NiWO4 in P2/c
functional: hybrid DFT (HSE06)
maximum atomic magnetic moment μ_max: 1.72 μB
μ_0M_s: 0.00 T
energy of the lowest non-ferromagnetic order relative to the ferromagnetic state: -8 meV per magnetic atom
expt.: ordered moment 2.25 μB (for Ni, by neutron diffraction, on a single crystal)

AlV2O4 in I41/amd
functional: r2SCAN+U
maximum atomic magnetic moment μ_max: 1.82 μB
μ_0M_s: 0.00 T
energy of the lowest non-ferromagnetic order relative to the ferromagnetic state: -194 meV per magnetic atom

Gd2Ni2Pb in #65
functional: DFT (r2SCAN)
maximum atomic magnetic moment μ_max: 7.09 μB
μ_0M_s: 0.00 T
unsigned degree of spin polarisation at E_F: 0.00 %
energy of the lowest non-ferromagnetic order relative to the ferromagnetic state: -5 meV per magnetic atom

V8Ga in I4/mmm
functional: DFT (r2SCAN)
maximum atomic magnetic moment μ_max: 0.80 μB
μ_0M_s: 0.00 T
unsigned degree of spin polarisation at E_F: 0.00 %
energy of the lowest non-ferromagnetic order relative to the ferromagnetic state: -11 meV per magnetic atom

Ti16V7SiO40 in P-1
functional: r2SCAN+U
maximum atomic magnetic moment μ_max: 2.08 μB
μ_0M_s: 0.40 T
energy of the lowest non-ferromagnetic order relative to the ferromagnetic state: 1 meV per magnetic atom

Sr2Cu(PO4)2 in #12
functional: r2SCAN+U
maximum atomic magnetic moment μ_max: 0.72 μB
μ_0M_s: 0.00 T
energy of the lowest non-ferromagnetic order relative to the ferromagnetic state: -10.9 meV per magnetic atom

Cs3Mn3InAsF9 in #21
functional: hybrid DFT (HSE06)
maximum atomic magnetic moment μ_max: 4.31 μB
μ_0M_s: 0.00 T
energy of the lowest non-ferromagnetic order relative to the ferromagnetic state: -17 meV per magnetic atom

Bi3Os3O11 in #201
functional: DFT (r2SCAN)
remark: the magnetic order is undecided
maximum atomic magnetic moment μ_max: 0.47 μB
μ_0M_s: 0.04 T
unsigned degree of spin polarisation at E_F: 27 %
energy of the lowest non-ferromagnetic order relative to the ferromagnetic state: -9 meV per magnetic atom

YFeNiSi2 in #119
functional: DFT (r2SCAN)
maximum atomic magnetic moment μ_max: 1.89 μB
μ_0M_s: 0.00 T
unsigned degree of spin polarisation at E_F: 0.00 %
energy of the lowest non-ferromagnetic order relative to the ferromagnetic state: -62 meV per magnetic atom

Ti4FeSb2 in #140
functional: DFT (PBEsol)
remark: the magnetic order is undecided
maximum atomic magnetic moment μ_max: 0.59 μB
μ_0M_s: 0.05 T
unsigned degree of spin polarisation at E_F: 24 %
energy of the lowest non-ferromagnetic order relative to the ferromagnetic state: 1 meV per magnetic atom

CrFeAs4 in #10
functional: DFT (r2SCAN)
maximum atomic magnetic moment μ_max: 2.51 μB
μ_0M_s: 0.00 T
unsigned degree of spin polarisation at E_F: 0.00 %
energy of the lowest non-ferromagnetic order relative to the ferromagnetic state: -67 meV per magnetic atom

SrCo2P2 in #139
functional: DFT (PBEsol)
remark: the magnetic order is undecided
maximum atomic magnetic moment μ_max: 0.33 μB
μ_0M_s: 0.00 T
unsigned degree of spin polarisation at E_F: 0.00 %
energy of the lowest non-ferromagnetic order relative to the ferromagnetic state: -1 meV per magnetic atom

Fe6AlGe in #123
functional: DFT (r2SCAN)
maximum atomic magnetic moment μ_max: 2.65 μB
μ_0M_s: 1.77 T
unsigned degree of spin polarisation at E_F: 26 %
energy of the lowest non-ferromagnetic order relative to the ferromagnetic state: 115 meV per magnetic atom

Mn7C3 in #186
functional: DFT (r2SCAN)
maximum atomic magnetic moment μ_max: 3.01 μB
μ_0M_s: 0.00 T
unsigned degree of spin polarisation at E_F: 0.00 %
energy of the lowest non-ferromagnetic order relative to the ferromagnetic state: -141.5 meV per magnetic atom

Cu2FeGa3O7 in #160
functional: r2SCAN+U+rVV10
maximum atomic magnetic moment μ_max: 3.59 μB
μ_0M_s: 0.00 T
energy of the lowest non-ferromagnetic order relative to the ferromagnetic state: -394 meV per magnetic atom

Ba3Cr2S7 in #11
functional: DFT (r2SCAN)
remark: the magnetic order is undecided
maximum atomic magnetic moment μ_max: 1.82 μB
μ_0M_s: 0.14 T
energy of the lowest non-ferromagnetic order relative to the ferromagnetic state: -2 meV per magnetic atom

GaV3O8 in #8
functional: r2SCAN+U
remark: the magnetic order is undecided
maximum atomic magnetic moment μ_max: 0.86 μB
μ_0M_s: 0.17 T
energy of the lowest non-ferromagnetic order relative to the ferromagnetic state: 1 meV per magnetic atom

ScV2O6 in #8
functional: r2SCAN+U
remark: the magnetic order is undecided
maximum atomic magnetic moment μ_max: 0.69 μB
μ_0M_s: 0.10 T
energy of the lowest non-ferromagnetic order relative to the ferromagnetic state: 0.0 meV per magnetic atom

Fe7Ni5 in #65
functional: DFT (r2SCAN)
maximum atomic magnetic moment μ_max: 3.02 μB
μ_0M_s: 2.03 T
unsigned degree of spin polarisation at E_F: 60 %
energy of the lowest non-ferromagnetic order relative to the ferromagnetic state: 45 meV per magnetic atom

NbCrMnGaC2 in P-6m2
functional: DFT (r2SCAN)
maximum atomic magnetic moment μ_max: 2.43 μB
μ_0M_s: 0.00 T
unsigned degree of spin polarisation at E_F: 0.00 %
energy of the lowest non-ferromagnetic order relative to the ferromagnetic state: -14 meV per magnetic atom

Cs2Cu2Mo3O12 in #19
functional: r2SCAN+U
remark: the magnetic order is undecided
maximum atomic magnetic moment μ_max: 0.76 μB
μ_0M_s: 0.00 T
energy of the lowest non-ferromagnetic order relative to the ferromagnetic state: -1 meV per magnetic atom

Pa2CoC2 in #139
functional: DFT (r2SCAN)
maximum atomic magnetic moment μ_max: 1.11 μB
μ_0M_s: 0.00 T
unsigned degree of spin polarisation at E_F: 0.00 %
energy of the lowest non-ferromagnetic order relative to the ferromagnetic state: -12 meV per magnetic atom

NbMo3Co4Si4 in #5
functional: DFT (r2SCAN)
maximum atomic magnetic moment μ_max: 0.90 μB
μ_0M_s: 0.29 T
unsigned degree of spin polarisation at E_F: 13 %
energy of the lowest non-ferromagnetic order relative to the ferromagnetic state: 20 meV per magnetic atom

delafossite CuFeO2
functional: r2SCAN+U+rVV10
maximum atomic magnetic moment μ_max: 4.00 μB
μ_0M_s: 0.00 T
energy of the lowest non-ferromagnetic order relative to the ferromagnetic state: -11 meV per magnetic atom
expt.: ordered moment 4.4 μB (delafosite, for Fe), saturation moment per atom 1.25 μB (delafossite, rhombohedral, powder, in a saturating field, 8 K, pulsed-field magnetization)